First-principles data

formula & space group & case & theory & remark & result & experiment \\
\hline
SrSnO3 & Pnma & - & dielectric-dependent hybrid r2SCAN & - & calculated energy gap including spin-orbit interaction 4.80 eV & SrSnO3 (perovskite, Pnma): optical gap 4.06 eV \\
FeAlSi & I4mm, no. 107 & - & r²SCAN & - & electric field gradient V$_{zz}$ at Fe -1.97 ×10²¹ V/m²; η$_{Q}$(Fe) 0.00; electric field gradient V$_{zz}$ at Al -1.93 ×10²¹ V/m²; η$_{Q}$(Al) 0.00; abs(C$_{Q}$) for Al 6.86 MHz; position of the highest-frequency peak in the aluminum NQR spectrum 2.06 MHz & - \\
YMnSi & Pnma & - & r²SCAN & - & volume per atom 19.2 Å³/atom & - \\
Ti$_{6}$Pd$_{5}$Cu & Immm, no. 71 & - & r²SCAN & - & electric field gradient V$_{zz}$ at Cu -1.45 ×10²¹ V/m²; η$_{Q}$(Cu) 0.36; abs(C$_{Q}$) for Cu 7.69 MHz; position of the highest-frequency peak in the copper NQR spectrum 3.92 MHz & - \\
PdPt12Cu3 & P4/mmm & - & r²SCAN & - & mean Bader basin volume V$_{Bader}$ of Pd 13.4 Å^3; mean Bader basin volume V$_{Bader}$ of Pt 15.9 Å^3; mean Bader basin volume V$_{Bader}$ of Cu 9.8 Å^3 & - \\
Zr$_{3}$Ta$_{2}$Ga$_{3}$C (10$\bar{1}$0) & P6$_{3}$/mcm, no. 193 & - & r²SCAN & - & surface energy 1.97 J/m2 & - \\
Ti$_{6}$Mn$_{5}$Rh & Immm, no. 71 & - & r2SCAN+SOC & - & orbital magnetic moment of rhodium with spins along the b axis 0.011 μ_B & - \\
Sr$_{3}$As$_{4}$(010) with a zinc selenide (110) overlayer & - & - & r2SCAN+rVV10 with HSE06 band edges & - & VBM of the film relative to the substrate -1.11 eV; CBM of the film relative to the substrate 0.10 eV & - \\
Hf$_{4}$ZrC$_{4}$ & P$\bar{1}$, no. 2 & - & r²SCAN & - & formation energy per atom -1.00 eV per atom & - \\
BiOF (bismuth oxyfluoride) & Pbcm, no. 57 & - & r²SCAN & - & volume per atom 14.7 Å³/atom & BiOF (P4/nmm): volume 14.66 Å³/atom (diffraction) \\
BiMn(AsO4)2 & I-4m2 & - & r2SCAN+U & - & manganese site moment 4.27 μ_B & - \\
Ta$_{2}$Ni(110)/lanthanum fluoride selenide (0001) & - & - & r2SCAN+rVV10 & this method failed a lab check: work of separation & work of separation 1.82 J/m2 & - \\
Ta$_{2}$RhGa$_{3}$ & P6$_{3}$/mmc, no. 194 & - & r²SCAN & - & volume per atom 15.1 Å³/atom & - \\
Sc$_{2}$Mg$_{2}$Pd & I4/mmm, no. 139 & - & r²SCAN & - & width of the photon-energy range with hyperbolic dispersion 0.00 eV; average interband contribution to Im(ε) in the 800–2500 nm range 34 & - \\
ZrTiO$_{4}$ (zirconium titanate) & C2/m, no. 12 & - & r²SCAN & - & volume per atom 13.3 Å³/atom & - \\
TiNi$_{6}$Pb & P4/mmm, no. 123 & at the lattice parameters of TiNi$_{6}$Ge & r²SCAN & - & compression modulus 290 GPa & - \\